{"formula": "Ba3Np2N6", "sg": "No. 139", "xc": "DFT-r2SCAN", "μ_0M_s [T]": 0.024, "spin polarization at the Fermi level [%]": 6}
{"formula": "Li4LaBi2", "sg": "No. 136", "xc": "DFT-r2SCAN", "density of states at the Fermi level with spin-orbit coupling [per eV per atom]": 0.28}
{"formula": "lanthanum pyrosilicate (La2Si2O7)", "sg": "No. 1", "case": "V_La defect, site 1a at 0.06 0.53 0.48", "xc": "DFT-HSE06", "(1+/0) donor level above the valence band [eV]": 1.06, "(1+/0) donor level below the conduction band [eV]": 5.10}
{"formula": "BiGaHfO5", "sg": "No. 15", "xc": "DFT-r2SCAN", "hole effective mass at 14° from the normal to the bc plane [m_0]": 0.70, "effective mass of holes in the b direction [m_0]": 0.81, "hole effective mass at 14 degrees from the crystallographic c direction [m_0]": 3.2}
{"formula": "Y6Ni2Te", "sg": "No. 71", "xc": "DFT-r2SCAN", "ratio of absorption cross-section to particle volume for a small sphere suspended in water at wavelengths of 400 to 700 nm [μm²/μm³]": 19, "ratio of absorption cross-section to particle volume for a small sphere suspended in water at wavelengths of 700 to 1350 nm [μm²/μm³]": 6.7}
{"formula": "Sr2TeI2", "sg": "No. 164", "xc": "r2SCAN+rVV10", "formation energy [eV/atom]": -1.97}
{"formula": "Sc2Zr3Ni2", "sg": "No. 12", "xc": "DFT-r2SCAN", "spectral width of the hyperbolic regime [eV]": 0.00, "average interband ε₂ between 800 and 2500 nm": 41}
{"formula": "Ca3GaAlGe2", "sg": "No. 44", "xc": "DFT-r2SCAN", "shear modulus μ [GPa]": 38.9, "Young's modulus [GPa]": 93.5, "negative ratio of transverse to axial strain": 0.20, "D_calc [g/cc]": 3.53, "bulk modulus [GPa]": 51.0, "A_U": 0.26}
{"formula": "2H-tin(IV) sulfide", "case": "Cr_Sn defect, 1 in 9", "xc": "EV93", "calculated maximum gap around the Fermi energy [eV]": 1.256, "calculated ε(lowest unoccupied) − ε(highest occupied) [eV]": 0.000, "measured": "undoped SnS2 (2H, P-3m1): band gap = 2.2 eV (indirect)"}
{"formula": "VRh", "sg": "No. 65", "case": "-2.25% uniaxial strain along [010]", "xc": "DFT-r2SCAN", "average volume per atom [A^3/atom]": 13.3, "measured": "unstrained VRh (P4/mmm): volume = 13.58 Å³/atom (diffraction)"}
{"formula": "Ag3Au2Zn8", "sg": "R-3m", "xc": "DFT-r2SCAN", "nearest-neighbour Au–Zn distance [Å]": 2.48, "shortest Zn–Zn bond length [Å]": 2.48, "nearest-neighbour Ag–Zn distance [Å]": 2.64, "nearest-neighbour Ag–Au distance [Å]": 2.99}
{"formula": "Cd2GeSiP4", "sg": "No. 82", "xc": "SOGGA", "average volume per atom [A^3/atom]": 21.3}